DFT results

formula  symmetry  system  method  calculated band gap [eV]  expt.
BaLa2Pt  R3m  cell parameters taken from BaLa2Co  LAK  0.00  -
Hg2SSe  P-4m2  cell parameters taken from Cd2SSe  GGA-PBEsol  0.00  -
KRbAl2Se4  Pm  on the lattice of KRbAl2S4  evGW0@r2SCAN  4.69  -
InF  P63/m  -  HSE  1.38  -
Pt2AuZn3  P4/mmm  at 3 GPa  WC  0.00  -
ScTaS4  P2/m  -  HSE  0.73  -
(11-20) BaRhZn2 surface  R3m  4.4 Å slab  GGA-PBEsol  0.00  -
ScZrIrAg  F-43m  -  r²SCAN  0.00  -
MgGaAl2ZrN5  R3m  -  HSE  2.75  -
YScInN3  P4/nmm  -  HSE  1.65  -
LiPbWF8  I-4  -  HSE  3.12  -
SnBr2  Pnma  +3% strain along [001], no Poisson relaxation  HSE  3.18  unstrained SnBr2 (Pnma): band gap 3.5 eV (single crystal, 300 K, optical absorption)